First-principles data

| Formula | Space group | Method | Result | experimental value |
|---|---|---|---|---|
| Sc12Co6Te | Im-3 | r²SCAN | magnetisation μ0M 0.034 T; spin polarization ratio at the Fermi level 42 % | - |
| C12H12Br4CuN2 | P-1 | r2SCAN+rVV10 | magnetisation μ0M 0.031 T | - |
| Tl3CaCu2F9 | No. 164 | r²SCAN | magnetisation μ0M 0.10 T; spin polarization ratio at the Fermi level -100 % | - |
| Sc4NiZn | No. 216 | r²SCAN | magnetisation μ0M 0.099 T; spin polarization ratio at the Fermi level 12 % | - |
| La3CoRh | P21/m | r²SCAN | magnetisation μ0M 0.11 T; spin polarization ratio at the Fermi level 3 % | - |
| LiPbMnCl6 | No. 163 | r2SCAN+U | magnetisation μ0M 0.21 T; spin polarization ratio at the Fermi level 100 % | - |
| Ti2CrIr | No. 123 | r²SCAN | magnetisation μ0M 0.18 T; spin polarization ratio at the Fermi level -68 % | - |
| Na2ScPuSe4 | No. 10 | r2SCAN+rVV10 | magnetisation μ0M 0.30 T | - |
| CaCoFeF6 | No. 102 | r2SCAN+U | magnetisation μ0M 0.098 T | - |
| Rb4Sc3UTe8 | R-3m | r2SCAN+rVV10 | magnetisation μ0M 0.062 T | - |
| Rb2PuCl6 | P63mc | r2SCAN+rVV10 | magnetisation μ0M 0.17 T | - |
| Ba2ZnAl2 | Immm | r²SCAN | magnetisation μ0M 0.052 T; spin polarization ratio at the Fermi level 5 % | - |
| Fe2AlB2 | Cmmm | r²SCAN | magnetisation μ0M 0.77 T; spin polarization ratio at the Fermi level 77 % | saturation moment per atom 0.5 μB (orthorhombic AlFe2B2 type, powder, SQUID magnetometry) |
| BaSr2Zn2Si2 | R-3m | r2SCAN+rVV10 | magnetisation μ0M 0.015 T; spin polarization ratio at the Fermi level -11 % | - |
| Li2CeLuF8 | I-4 | r2SCAN+U | magnetisation μ0M 0.078 T | - |
| Fr4Rb3F8 | No. 12 | r²SCAN | magnetisation μ0M 0.028 T; spin polarization ratio at the Fermi level -86 % | - |
| Rb2AgCl2F2 | I4/mmm | r²SCAN | magnetisation μ0M 0.071 T; spin polarization ratio at the Fermi level -76 % | - |
| CaNi4Cu | No. 216 | r²SCAN | magnetisation μ0M 0.27 T; spin polarization ratio at the Fermi level -38 % | - |
| K2CeU2Se6 | C2/m | r2SCAN+rVV10 | magnetisation μ0M 0.19 T | - |
| Pb2NpS4 | Pbam | r2SCAN+rVV10 | magnetisation μ0M 0.19 T | - |
| Li2YUF8 | No. 82 | r2SCAN+U | magnetisation μ0M 0.23 T | - |
| RhPdPt2 | No. 166 | r²SCAN | magnetisation μ0M 0.45 T; spin polarization ratio at the Fermi level 3 % | - |
| C15 TiCo2 | - | r²SCAN | magnetisation μ0M 0.64 T; spin polarization ratio at the Fermi level -18 % | - |
| Sr3HfRuO7 | No. 107 | r²SCAN | magnetisation μ0M 0.15 T; spin polarization ratio at the Fermi level -92 % | - |